Computed values

1. monoclinic InVO<sub>4</sub> (space group P2/c, No. 13), on the lattice of InTaO4: DD-r2SCANH calculated min. direct gap 3.128 eV
2. GaAl2N3 (space group P4/nmm), -1.2% biaxial strain in the (110) plane: r²SCAN calculated min. direct gap 3.039 eV [lab value: GaAl2N3 (alloy, P63mc): band gap = 4.87 eV (film, optical transmittance and reflectance)]
3. tetragonal LuInH<sub>4</sub>F<sub>2</sub> (space group I4/mmm, No. 139): HSE12s calculated min. direct gap 4.405 eV
4. Pb2ZrSnO6 (space group Pmm2): DD-RSH-CAM calculated min. direct gap 4.611 eV
5. tetragonal Sn<sub>2</sub>TiO<sub>4</sub> (space group P4<sub>2</sub>/mbc, No. 135): DD-RSH-CAM calculated min. direct gap 2.301 eV [lab value: band gap = 1.5 eV (powder, surface photovoltage spectroscopy)]
6. hexagonal LiNbO<sub>2</sub> (space group P6<sub>3</sub>/mmc, No. 194): HSE calculated min. direct gap 2.450 eV
7. MgZrIrGa (space group F-43m): HSEsol calculated min. direct gap 1.790 eV
8. monoclinic In<sub>2</sub>Ga<sub>2</sub>BAs<sub>5</sub> (space group Cm, No. 8), +2% uniaxial strain along [100]: r²SCAN calculated min. direct gap 0.316 eV
9. delafossite AgAlO<sub>2</sub> (space group R-3m, No. 166), at 3 GPa: HSE12 calculated min. direct gap 4.559 eV
10. orthorhombic Ag<sub>2</sub>GeO<sub>3</sub> (space group Imm2, No. 44): r2SCAN+D3(BJ)-ATM calculated min. direct gap 0.440 eV
11. half-Heusler VRuSb (space group F-43m, No. 216): PBE0 calculated min. direct gap 2.521 eV
12. tetragonal CuAlI<sub>4</sub> (space group I-4, No. 82): HSE calculated min. direct gap 4.022 eV, G<sub>VRH</sub> 5.10 GPa, aggregate Young's modulus Y (VRH) 11.97 GPa, elastic stiffness coefficient c<sub>11</sub> 10.91 GPa, elastic stiffness coefficient c<sub>12</sub> -0.13 GPa, elastic stiffness coefficient c<sub>13</sub> 6.13 GPa
13. HfZrSnO6 (space group I4mm): HSE calculated min. direct gap 3.433 eV
14. cubic AcSCl (space group F-43m, No. 216): r2SCAN+D4 calculated min. direct gap 4.198 eV
15. stibnite Sb2S3 (space group Pnma), +1.5% biaxial strain in the (001) plane: r2SCAN50 calculated min. direct gap 3.888 eV [lab value: unstrained Sb2S3 (Pnma): smallest direct gap = 1.72 eV (single crystal, direct, optical absorption)]
16. triclinic C<sub>6</sub>H<sub>12</sub>S<sub>2</sub> (space group P-1, No. 2), at 1 GPa: r2SCAN+D3(BJ) calculated min. direct gap 2.432 eV